DFT results

HSE gives C10H24N2NiO6 (C2) (at 1 GPa) a magnetization M of 0.05 μB/atom.
BEEF-vdW gives tetragonal CaMo2O4 (I41/amd) a magnetization M of 0.00 μB/atom.
r²SCAN gives tetragonal BaLa5Zn4 (P4/mmm) a magnetization M of 0.21 μB/atom.
r2SCAN+U gives triclinic CaCuW2O8 (P-1) a magnetization M of 0.00 μB/atom.
r²SCAN predicts that mitscherlichite (K2CuCl4·2H2O) has a magnetization M of 0.08 μB/atom.
r²SCAN gives trigonal BiGeSbO6 (P312) a magnetization M of 0.00 μB/atom.
r²SCAN gives cubic Ba2LaPaO6 (Fm-3m) a magnetization M of 0.00 μB/atom.
r²SCAN predicts that Mo3Au2N2 (P63/mmc) has a magnetization M of 0.00 μB/atom.
r2SCAN+U predicts that orthorhombic Mn2InO5 (Pbam) has a magnetization M of 0.00 μB/atom.
optB86b-vdW gives monoclinic YCBr (C2/m) a magnetization M of 0.00 μB/atom.
HSE gives MnB (Cmcm) (+3% biaxial strain in the (001) plane) a magnetization M of 1.34 μB/atom. Experiment gives unstrained MnB (Cmcm) a saturation moment per atom of 0.77 μB (10 K, vibrating-sample magnetometry).
r²SCAN predicts that orthorhombic Y5Pd2In4 (Pbam) has a magnetization M of 0.00 μB/atom.